normal spinel Mg2TiO4 (Fd-3m): calculated and measured properties

Heat capacity at 300 K
- calculated, r2SCAN, quasi-harmonic to first order, at constant pressure, with the electrons' part, if any: 128.1 J/(K mol Mg2TiO4)
- measured: 128.16 J/(mol K) (heat capacity, 298 K)

Static dielectric constant
- calculated, GGA-PBE: 10.27
- calculated, PBEsol+D3(BJ): 9.585
- calculated, r²SCAN: 9.563
- calculated, GGA-PBEsol: 9.774
- measured: 16 (ceramic)
- measured: 14 (ceramic, approximate)

Bulk modulus
- calculated, r²SCAN: 167 GPa
- calculated, r2SCAN+U: 166 GPa
- calculated, PET-OMat-S (machine-learned potential): 148.5 GPa
- calculated, GGA-PBEsol: 160 GPa
- measured: 152 GPa (cubic inverse spinel, ultrasonic measurements)

Density
- calculated, HSE: 3.64 g/cm³
- calculated, r²SCAN: 3.62 g/cm³
- calculated, GGA-PBEsol: 3.623 g/cm³
- calculated, GGA-PBE: 3.52 g/cm³
- calculated, PBE0: 3.64 g/cm³
- calculated, r2SCAN+U+rVV10: 3.64 g/cm³
- calculated, r2SCAN+U: 3.62 g/cm³
- measured: 3.52 g/cm³ (single crystal, synthetic octahedral crystals, specific gravity)
- measured: 3.53 g/cm³ (spinel, X-ray density)
- measured: 3.55 g/cm³ (inverse spinel)

Thermal expansion at 300 K
- calculated, r2SCAN, quasi-harmonic to first order: 7.2 10⁻⁶/K
- calculated, r²SCAN: 7.3 10⁻⁶/K
- measured: 8.3 10⁻⁶/K (qandilite, powder, 298 K, 25 C term of polynomial fit to lattice parameters over 25-890 C, high-temperature XRD)
- measured: 10.1 10⁻⁶/K (298 to 773 K)
- measured: 10.97 10⁻⁶/K (298 to 1273 K)

Lattice constant a
- calculated, GGA-PBE: 8.461 Å
- calculated, HSE: 8.367 Å
- calculated, r²SCAN: 8.372 Å
- calculated, GGA-PBEsol: 8.377 Å
- measured: 8.44 Å (spinel, inverse spinel)
- measured: 8.45 Å (cubic spinel, ceramic, slowly cooled from 1000 C, X-ray diffraction)